DFT results

Calculations on the (01-12) surface of Ba3W2O9 [R-3c] with band alignment in G0W0 (on r²SCAN's bands) yield a surface ionisation energy by G0W0 at the most stable face of 7.52 eV and a surface electron affinity by G0W0 of 1.88 eV.
With r2SCAN, we obtain for As<sub>2</sub>CsF<sub>8</sub>Rb [C2, #5] a mean electron effective mass of 1.44 electron masses.
With r2SCAN, we obtain for F<sub>4</sub>NaYb [P1, #1] a sizes of spin moments (with spin-orbit coupling, Yb) of 0.90 μB and a net spin moment (with spin-orbit coupling) of 0.92 μB per formula unit.
With r2SCAN, we obtain for Ni<sub>2</sub>Zn<sub>3</sub> [R-3m, #166] an interband ε2 (0.5 eV) of 54, an interband ε2 (0.75 eV) of 44, an interband ε2 (1 eV) of 36, an interband ε2 (1.25 eV) of 26, an interband ε2 (1.5 eV) of 18 and an interband ε2 (2 eV) of 13.
Calculations on AuGe<sub>2</sub>Pd<sub>8</sub> [C2/m, #12] (-3% (001) biaxial strain) with MACE-MPA-0 (machine-learned potential) yield a volume of 15.4 Å³ per atom.
Calculations on CsF<sub>7</sub>Sc<sub>2</sub> [Cmmm, #65] with SevenNet-0 (machine-learned potential) yield a formation energy of -3.72 eV per atom.
With r2SCAN, we obtain for AlNbRh [P6<sub>3</sub>/mmc, #194] a shear modulus of 61.7 GPa, a Young's modulus of 168 GPa, a Poisson ratio of 0.36, a density of 8.12 g/cm³, a hydrostatic bulk modulus of 196 GPa and a universal anisotropy index of 1.1.
Calculations on Zr3Ga [Pm-3m] with r2SCAN yield an interband ε2 (0.5 eV) of 73, an interband ε2 (0.75 eV) of 64, an interband ε2 (1 eV) of 53, an interband ε2 (1.25 eV) of 38, an interband ε2 (1.5 eV) of 33 and an interband ε2 (2 eV) of 20.
Calculations on MgHf2Ni9 [P4/mmm] with r2SCAN yield a bulk modulus of 180 GPa.
Calculations on FRuSe [P3m1, #156] (constrained to the RuSF lattice) with rVV10 yield a lowest optical phonon at the zone centre (negative if imaginary) of 208.1 cm⁻¹.
With r²SCAN+rVV10, we obtain for ScTe [P-6m2] a site moments (Sc) of 0.46 μB.
Calculations on holes in Ag2AlBO4 [I-4] with r²SCAN with spin–orbit coupling (remark: The undoped crystal's own electrons and holes change the coefficient by 10 μV/K or more up to 10¹⁸ per cm³ at 900 K, and the second set's often at heavier doping and lower temperature too. Those values hang on the gap, and on giving electrons and holes the same relaxation time. r2SCAN usually makes a gap too narrow. HSE06 gives these bands a gap of 2.44 eV; The holes are so heavy that they may hop rather than move in bands, which the calculation assumes) yield a highest power factor over relaxation time (300 K) of 24 ×10¹⁰ W/(m K² s), a highest power factor over relaxation time (600 K) of 24 ×10¹⁰ W/(m K² s) and a highest power factor over relaxation time (900 K) of 23 ×10¹⁰ W/(m K² s).
Calculations on MnNb<sub>2</sub>Ru<sub>3</sub> [P4/mmm, #123] with PBEsol+DMFT yield a largest lasting moment of a d shell in the paramagnet of 3.766 μB and a largest instantaneous moment of a d shell of 3.897 μB.
With r²SCAN with spin–orbit coupling, we obtain for holes in La2SnO2S3 [Pnma] a Seebeck coefficient at 300 K (doping 1e+18 per cm³) of 492 μV/K, a Seebeck coefficient at 300 K (doping 1e+19 per cm³) of 299 μV/K, a Seebeck coefficient at 300 K (doping 1e+20 per cm³) of 146 μV/K and a Seebeck coefficient at 300 K (doping 1e+21 per cm³) of 79 μV/K.
Calculations on MgGaF5 [C2221] with r2SCAN yield a shear modulus of 48 GPa and a Young's modulus of 123 GPa.
Calculations on Pm-3m Ti3AlC(100) on R-3m Bi2Se3(0001) with r²SCAN+rVV10 (remark: this method failed a lab check: work of separation) yield a work of separation of 2.22 J/m².
Calculations on AsCLiMnO<sub>7</sub> [P2<sub>1</sub>, #4] with r²SCAN+U shifted to the HSE06 gap yield an onset of direct absorption at 1 per μm of 3.40 eV, a calculated onset above band gap of 0.08 eV, an onset of direct absorption at 10 per μm of 3.72 eV, a direct absorption at 589 nm of 0.00 per μm and an efficiency of an ideal solar cell 0.5 μm thick by direct absorption of 1.6 %.
With r2SCAN, we obtain for Ga<sub>2</sub>PdSn [P2<sub>1</sub>/m, #11] a unscreened plasma energy of free electrons of 6.61 eV, a least unscreened plasma energy over polarisations of 5.94 eV, a lowest plasmon of 14.16 eV, a plasmonic quality −ε1/ε2 at 633 nm of 0.61, a sunlight absorbed by an opaque piece of 26 % and a daylight through a 10 nm film of 14 %.
With r2SCAN, we obtain for Mg<sub>10</sub>SrZn<sub>2</sub> [Fmmm, #69] (remark: metallic, and in good metals electrons carry most of the heat) a bulk over shear modulus of 1.57, a longitudinal sound speed of 5.33 km/s, a transverse sound speed of 3.12 km/s, a mean sound speed of 3.46 km/s, a Debye temperature of 364 K and a minimum lattice thermal conductivity of 0.80 W/(m K).
Calculations on Sn<sub>2</sub>TaTi<sub>3</sub> [P-3m1, #164] with r²SCAN+SOC yield a volume of 18.1 Å³ per atom.
With r²SCAN+rVV10, we obtain for Fr<sub>4</sub>Se<sub>5</sub>U [I4, #79] an energy above hull of 34 meV/atom, a density of 6.15 g/cm³ and a formation energy with spin-orbit coupling of -1.315 eV/atom.
Calculations on alpha-N<sub>4</sub>Si<sub>3</sub> (temperature: 300) with Boltzmann equation in r²SCAN yield a mean lattice thermal conductivity in r2SCAN at 300 K of 148.2 W/(m K), a lattice thermal conductivity in its worst direction at 300 K by the Boltzmann equation in r2SCAN of 132.75 W/(m K), a ratio of the best direction's lattice thermal conductivity to the worst's at 300 K by the Boltzmann equation in r2SCAN of 1.35, a mean width of the phonons, as a share of their frequency, at 300 K by the Boltzmann equation in r2SCAN of 0.18 % and a share of the lattice thermal conductivity that is tunnelling between modes at 300 K by the Boltzmann equation in r2SCAN of 0.37 %. In the lab, it shows a thermal conductivity of 59 W/(m K) (300 K).
With r2SCAN, we obtain for cubic Y2O3 [Ia-3] a bulk modulus of 149 GPa. In the lab, it shows a bulk modulus of 146 GPa (powder, equation of state).
Calculations on C<sub>10</sub>H<sub>12</sub>N<sub>2</sub>O<sub>10</sub>Zn<sub>2</sub> [P2<sub>1</sub>/c, #14] with HSE06 yield a calculated least direct gap of 4.47 eV and a calculated band gap with spin-orbit coupling of 4.44 eV.
With PET-MAD-S 1.6 (machine-learned potential), we obtain for Nb<sub>5</sub>S<sub>12</sub>TaZr<sub>2</sub> [P1, #1] a volume of 21.3 Å³ per atom.
Calculations on Al<sub>2</sub>CuFe [P4/mmm, #123] with r2SCAN yield a states at the Fermi level per eV per atom of its element (Fe 3d) of 0.46, a states at the Fermi level per eV per atom of its element (Cu 3d) of 0.070 and a states at the Fermi level per eV per atom of its element (Al 3p) of 0.15.
With r²SCAN+D4+SOC, we obtain for As<sub>2</sub>Cd<sub>2</sub>PSbSi<sub>2</sub> [C2, #5] (under uniaxial strain of -1% in the [010] direction) a volume of 24.3 Å³ per atom.
With PBEsol+DMFT, we obtain for CrHfMo<sub>3</sub>Zr [R3m, #160] a largest lasting moment of a d shell in the paramagnet of 0.245 μB, a largest instantaneous moment of a d shell of 2.089 μB and a mass enhancement of the quasiparticles of 1.145.
With r2SCAN, we obtain for AsB<sub>2</sub>P [I-42d, #122] (for T = 600 K) a lattice thermal conductivity of 100 W/(m K), an isotopically pure lattice thermal conductivity of 100 W/(m K), a lattice thermal conductivity in 100 nm grains of 30 W/(m K), a lattice thermal diffusivity of 36 mm²/s, an isochoric heat capacity of 2.87 MJ/(m³ K) and a heat capacity weighted anharmonic linewidth percent of frequency of 0.32.
Calculations on ZrTi2Rh3 [P4/mmm] with r2SCAN yield a mean Bader charge (Zr) of 1.36 e, a mean Bader charge (Ti) of 1.49 e and a mean Bader charge (Rh) of -1.45 e.
Calculations on Ag on Mg's site in Ag2MgSnS4 [I-4] (in the growth that favours it most) with r²SCAN with HSE06 band edges yield a formation energy with Fermi level in mid gap of 0.34 eV.
Calculations on a La-for-Al substitution complexed with an O vacancy in α-Al<sub>2</sub>O<sub>3</sub> [R-3c, #167] with HSE06 (remark: a lower state of La_Al–v_O(+3) may be missing; shallow levels aren't counted) yield a highest stable charge of 3 e.